Calculated properties

| Crystal | Symmetry | Case | Method | Bulk modulus [GPa] | measured |
|---|---|---|---|---|---|
| GaHfCo2 | Fm-3m, cubic | - | DFT (r2SCAN) | 164 | - |
| GeBiSe3 | R-3, rhombohedral | - | PET-OMat-S+D3(BJ) (machine-learned potential) | 29 | - |
| Al4Zn7Cu2Li4Se16 | I-42m, tetragonal | - | DFT (r2SCAN) | 56 | - |
| Pt3Ge2 | C2/m, monoclinic | - | DFT-PBEsol | 177 | - |
| C8H4N8Tl2 | C2/c, monoclinic | - | r²SCAN+rVV10 | 21 | - |
| ordered YSn0.5Ge0.5 | C2/m, monoclinic | superlattice period 2 + 2 | DFT-PBEsol | 78 | - |
| Sc4Pd5Au | C2/m | - | DFT (r2SCAN) | 125 | - |
| HgMg5S2Se2Te2 | P1, triclinic | - | DFT-PBEsol | 46 | - |
| Zr4BiTe3 | P-6m2, hexagonal | - | r²SCAN+rVV10 | 100 | - |
| Os2FeBa4O12 | R-3m, rhombohedral | - | DFT (r2SCAN) | 117 | - |
| Al2GaHf | I4/mmm, tetragonal | - | hybrid DFT (HSE06) | 113 | - |
| MnRhSn | P63/mmc | - | DFT (r2SCAN) | 140 | - |
| FeF2 | Pa-3, cubic | - | DFT (r2SCAN) | 113 | FeF2 (P42/mnm): bulk modulus = 103.7 GPa (298 K, from measured elastic constants) |
| SrZn2MnF8 | I-4 | - | r²SCAN+U | 79 | - |
| NiZrP2 | P4/nmm, tetragonal | - | DFT (r2SCAN) | 162 | - |
| L10 VIr | P4/mmm | - | DFT (r2SCAN) | 275 | - |